Simulation summary

HSE run on orthorhombic tellurium trioxide (Pna21) finished: calculated VBM–CBM gap = 2.69 eV; vs lab value: TeO3 (VF3-type rhombohedral (phase I, beta-TeO3), R-3c): band gap = 3.25 eV (powder)
BEEF-vdW run on monoclinic AsPS4Sc6 (C2/m) finished: calculated VBM–CBM gap = 0.00 eV
HSE run on cubic Ag3HfRbS4 (P-43m) finished: calculated VBM–CBM gap = 2.39 eV
HSE run on quadruple perovskite BiMn7O12 (C2/m) finished: calculated VBM–CBM gap = 0.17 eV
HSE run on Na2CdGeSe4 (I-42m) finished: calculated VBM–CBM gap = 2.37 eV
HSE run on orthorhombic CrCs2MgS4 (Fddd) finished: calculated VBM–CBM gap = 2.35 eV
r²SCAN run on monoclinic CoNi3Pd4 (C2/m) finished: calculated VBM–CBM gap = 0.00 eV
r²SCAN+rVV10 run on trigonal Mo2S3Te3Zr (P3m1) finished: calculated VBM–CBM gap = 0.00 eV
HSE06@PBE run on anosovite-type tantalum(V) nitride, -1.5% axial strain in the [100] direction finished: calculated VBM–CBM gap = 2.54 eV
HSE run on tetragonal ClLaTe (P4/nmm) finished: calculated VBM–CBM gap = 1.20 eV
HSE run on Li2TcI6 (R-3) finished: calculated VBM–CBM gap = 1.78 eV
HSE run on tetragonal Au3Pd12Rh (P4/mmm) finished: calculated VBM–CBM gap = 0.00 eV